DFT results

Formula	Space group	observed	Theory	Result
La₇GeP₅	Cmcm	-	r2SCAN+rVV10	μ_0M_s 0.024 T; spin polarization at the Fermi level -1 %
Cs₃YNp₂Se₆	C2/m	-	r2SCAN+rVV10	μ_0M_s 0.23 T
Li₄CoGeO₆	C2	-	r2SCAN+U	μ_0M_s 0.12 T
TiTaO₄	Cmmm	-	r2SCAN meta-GGA	μ_0M_s 0.15 T; spin polarization at the Fermi level 73 %
K₂PaCl₄F₂	C2/m	-	r2SCAN+rVV10	μ_0M_s 0.052 T
Zr₂Mn₂In	Cmmm	-	r2SCAN meta-GGA	μ_0M_s 0.91 T; spin polarization at the Fermi level -2 %
Ti5Zn2Sn	I4/mmm	-	r2SCAN meta-GGA	μ_0M_s 0.23 T; spin polarization at the Fermi level -3 %
Gd₂Y₂CBr₅	C2/m	-	r2SCAN+rVV10	μ_0M_s 0.014 T; spin polarization at the Fermi level 22 %
KNi₂S₂	I4/mmm	-	r2SCAN meta-GGA	μ_0M_s 0.36 T; spin polarization at the Fermi level -39 %
MgPtO₂	Cmmm	-	r2SCAN meta-GGA	μ_0M_s 0.024 T; spin polarization at the Fermi level -33 %
Sr₂EuSbO₆	R3̄	-	r2SCAN meta-GGA	μ_0M_s 0.48 T
K₂LiNpBr₆	P2₁/c	-	r2SCAN+U	μ_0M_s 0.14 T
NiPt₃	Pmmm	-	r2SCAN meta-GGA	μ_0M_s 0.42 T; spin polarization at the Fermi level -50 %
LiPuZrS₄	Imma	-	r2SCAN meta-GGA	μ_0M_s 0.35 T; spin polarization at the Fermi level 90 %
Ni₈RhS₈	Fm3̄m	-	r2SCAN meta-GGA	μ_0M_s 0.17 T; spin polarization at the Fermi level 55 %
Mn2Au6In	C2/m	-	r2SCAN meta-GGA	μ_0M_s 0.63 T; spin polarization at the Fermi level -21 %
CaIn(BO₃)₂	R3̄	-	r2SCAN meta-GGA	μ_0M_s 0.10 T; spin polarization at the Fermi level -100 %
Y₂WCrC₃	Cm	-	r2SCAN meta-GGA	μ_0M_s 0.11 T; spin polarization at the Fermi level 26 %
Ni15GaGe4	P4/mmm	-	r2SCAN meta-GGA	μ_0M_s 0.094 T; spin polarization at the Fermi level -69 %
Ni₅Ge	Cmmm	-	r2SCAN meta-GGA	μ_0M_s 0.38 T; spin polarization at the Fermi level -55 %
CoPd₄Pt₄	I4/mmm	-	r2SCAN meta-GGA	μ_0M_s 0.46 T; spin polarization at the Fermi level -38 %
Co₇Ru	Fm3̄m	-	r2SCAN meta-GGA	μ_0M_s 1.85 T; spin polarization at the Fermi level -45 %
TiCoNi₂	Amm2	-	r2SCAN meta-GGA	μ_0M_s 0.23 T; spin polarization at the Fermi level -74 %
Ni₂Zn	C2/m	-	r2SCAN meta-GGA	μ_0M_s 0.19 T; spin polarization at the Fermi level -38 %
NpAmO₅	C2/c	-	r2SCAN meta-GGA	μ_0M_s 0.43 T
Sr₂GdNbO₆	P2₁/c	-	r2SCAN meta-GGA	μ_0M_s 0.57 T
LaYNpO₆	P3̄1c	-	r2SCAN meta-GGA	μ_0M_s 0.082 T
CeGa2	P6/mmm	saturation moment per atom 0.4667 μB	r2SCAN meta-GGA	μ_0M_s 0.18 T
LiRa₂RuO₆	Fm3̄m	-	r2SCAN meta-GGA	μ_0M_s 0.084 T; spin polarization at the Fermi level 95 %
BaVTe₃	Cmc2₁	-	r2SCAN+rVV10	μ_0M_s 0.079 T; spin polarization at the Fermi level 67 %
Li₄Am(BO₃)₂	P4₂/mnm	-	r2SCAN meta-GGA	μ_0M_s 0.59 T
Ra₂Ag₅AmS₆	C2/m	-	r2SCAN meta-GGA	μ_0M_s 0.21 T; spin polarization at the Fermi level 100 %